First-principles data

Within BEEF-vdW, ordered TiS0.5Se0.5Te in #160 is found to have a theoretical smallest direct gap of 0.610 eV.
CaCd2ZnTe4 in I-4 was studied in HSE06 hybrid DFT, where its theoretical smallest direct gap equals 2.069 eV.
KNaS in Pnma (on the lattice of KCuS) was studied in rev-vdW-DF2, where its theoretical smallest direct gap equals 1.682 eV.
Within r2SCAN+D3(BJ), KCd<sub>2</sub>InSe<sub>2</sub>S<sub>2</sub> in #42 is found to have a theoretical smallest direct gap of 1.404 eV.
Sc<sub>2</sub>Si<sub>2</sub>O<sub>7</sub> in #14 was studied in r2SCAN+D3(BJ), where its theoretical smallest direct gap equals 5.434 eV.
MoF<sub>6</sub> in #162 (external pressure of 2 GPa) was studied in rev-vdW-DF2, where its theoretical smallest direct gap equals 3.990 eV.
A nanosheet of CdI<sub>2</sub> was studied in BLYP, where its theoretical smallest direct gap equals 2.419 eV.
Within HSE06 hybrid DFT, Al<sub>2</sub>SiO<sub>5</sub> in #63 (at the lattice parameters of Al<sub>2</sub>TiO<sub>5</sub>) is found to have a theoretical smallest direct gap of 6.407 eV. Measurements on unstrained Al2SiO5 (Pnma) find a band gap of 9.1 eV (single crystal, XPS valence edge plus core-level electron energy loss onset).
In<sub>3</sub>AlSbP<sub>3</sub> in #25 (at the lattice parameters of In<sub>3</sub>AlAsP<sub>3</sub>) was studied in r2SCAN meta-GGA, where its theoretical smallest direct gap equals 1.104 eV.
NaPCO in #148 was studied in HSE06 hybrid DFT, where its theoretical smallest direct gap equals 4.126 eV.
Sr<sub>2</sub>LaBiO<sub>6</sub> in #148 was studied in HISS, where its theoretical smallest direct gap equals 5.273 eV, its shear modulus (Hill average) equals 55.36 GPa, its Young's modulus (Hill average) equals 144.0 GPa, its elastic constant C11 equals 224.2 GPa, its elastic constant C12 equals 102.0 GPa and its elastic constant C13 equals 68.80 GPa.
Within LAK, a GaAlTe<sub>3</sub>(010) slab in #9 (d<sub>slab</sub> = 18.9 Å) is found to have a theoretical smallest direct gap of 1.392 eV.
Cd<sub>3</sub>ZnTe<sub>4</sub> in #160 was studied in HSE06 hybrid DFT, where its theoretical smallest direct gap equals 1.538 eV.
Within HSEsol, KNa<sub>4</sub>CuO<sub>2</sub>Se in #123 (+1.5% axial strain in the [001] direction) is found to have a theoretical smallest direct gap of 2.768 eV.
Within PBE0, Au<sub>2</sub>AlBSe<sub>4</sub> in #82 (at the lattice parameters of Ag<sub>2</sub>AlBSe<sub>4</sub>) is found to have a theoretical smallest direct gap of 1.888 eV.
Within GW (G₀W₀@HSE06), Kr in P63/mmc is found to have a theoretical smallest direct gap of 11.81 eV and a median energy of the optical transitions of 17.49 eV. When Kr (solid, Fm-3m) is measured, the band gap is 11.7 eV (20 K, optical absorption).